DFT results

Q: What does r2SCAN give for CaMg2In5 [I4/mmm]?
A: The energy above the hull (EAH) is 26 meV/atom, the cohesive energy (E_coh) is 2.46 eV/atom, the D(E_F) is 0.38 per eV per atom, the band value of the electronic specific heat coefficient is 7.12 mJ/(mol K²) and the calculated density is 5.65 g/cm3.

Task: estimate the r2SCAN result for AuBa3Pt2 [No. 65].
Answer: energy above the hull (EAH) 50 meV/atom, cohesive energy (E_coh) 4.29 eV/atom, D(E_F) 0.34 per eV per atom, band value of the electronic specific heat coefficient 4.80 mJ/(mol K²), calculated density 9.53 g/cm3 and formation energy E_f calculated with spin–orbit coupling (SOC) -0.746 eV/atom

Task: estimate the r2SCAN result for Fe3Zn4 [No. 139].
Answer: energy above the hull (EAH) 30 meV/atom, cohesive energy (E_coh) 2.84 eV/atom, D(E_F) 0.33 per eV per atom, band value of the electronic specific heat coefficient 5.39 mJ/(mol K²) and calculated density 7.89 g/cm3

Q: What does r2SCAN+rVV10 give for CaPd3Sb4Sr2 [No. 115]?
A: The energy above the hull (EAH) is 89 meV/atom, the cohesive energy (E_coh) is 3.92 eV/atom, the D(E_F) is 0.47 per eV per atom, the band value of the electronic specific heat coefficient is 11.1 mJ/(mol K²), the calculated density is 6.72 g/cm3 and the formation energy E_f calculated with spin–orbit coupling (SOC) is -0.858 eV/atom.

Q: What does r2SCAN give for CuMnTi2 [No. 123]?
A: The energy above the hull (EAH) is 71 meV/atom, the cohesive energy (E_coh) is 4.20 eV/atom, the D(E_F) is 1.16 per eV per atom, the band value of the electronic specific heat coefficient is 10.92 mJ/(mol K²) and the calculated density is 6.18 g/cm3.

Q: What does r2SCAN give for Ga2IrY [No. 63]?
A: The energy above the hull (EAH) is 18 meV/atom, the cohesive energy (E_coh) is 5.06 eV/atom, the D(E_F) is 0.60 per eV per atom, the band value of the electronic specific heat coefficient is 5.64 mJ/(mol K²), the calculated density is 9.56 g/cm3 and the formation energy E_f calculated with spin–orbit coupling (SOC) is -0.831 eV/atom.

Task: estimate the r2SCAN result for Gd5In4Pt2 [No. 55].
Answer: energy above the hull (EAH) 0.0 meV/atom, cohesive energy (E_coh) 4.63 eV/atom, D(E_F) 0.51 per eV per atom, band value of the electronic specific heat coefficient 13.3 mJ/(mol K²), calculated density 9.93 g/cm3 and formation energy E_f calculated with spin–orbit coupling (SOC) -0.890 eV/atom

Q: What does r2SCAN give for HfFeAl4 [Pmma]?
A: The energy above the hull (EAH) is 141 meV/atom, the cohesive energy (E_coh) is 4.49 eV/atom, the D(E_F) is 0.35 per eV per atom, the band value of the electronic specific heat coefficient is 4.98 mJ/(mol K²), the calculated density is 6.06 g/cm3 and the formation energy E_f calculated with spin–orbit coupling (SOC) is -0.260 eV/atom.

Q: What does r2SCAN give for Al3Cu2Mg2 [No. 12]?
A: The energy above the hull (EAH) is 28 meV/atom, the cohesive energy (E_coh) is 3.31 eV/atom, the D(E_F) is 0.25 per eV per atom, the band value of the electronic specific heat coefficient is 4.20 mJ/(mol K²) and the calculated density is 3.75 g/cm3.

Task: estimate the r2SCAN result for Cr2LiN3 [No. 63].
Answer: energy above the hull (EAH) 117 meV/atom, cohesive energy (E_coh) 4.47 eV/atom, D(E_F) 0.28 per eV per atom, band value of the electronic specific heat coefficient 3.96 mJ/(mol K²) and calculated density 4.23 g/cm3

Task: estimate the r2SCAN result for TiNiAg [I4mm].
Answer: energy above the hull (EAH) 115 meV/atom, cohesive energy (E_coh) 4.22 eV/atom, D(E_F) 0.39 per eV per atom, band value of the electronic specific heat coefficient 2.73 mJ/(mol K²) and calculated density 8.19 g/cm3

Task: estimate the r2SCAN+U result for LaNiO3 [No. 221].
Answer: energy above the hull (EAH) 21 meV/atom, D(E_F) 0.11 per eV per atom, band value of the electronic specific heat coefficient 1.25 mJ/(mol K²) and calculated density 7.26 g/cm3
As measured, LaNiO3 (R-3c) has a Sommerfeld coefficient of 11.7 mJ/(mol K²) (on a single crystal). As measured, LaNiO3 (rhombohedral, R-3c) has a density of 7.219 g/cm³.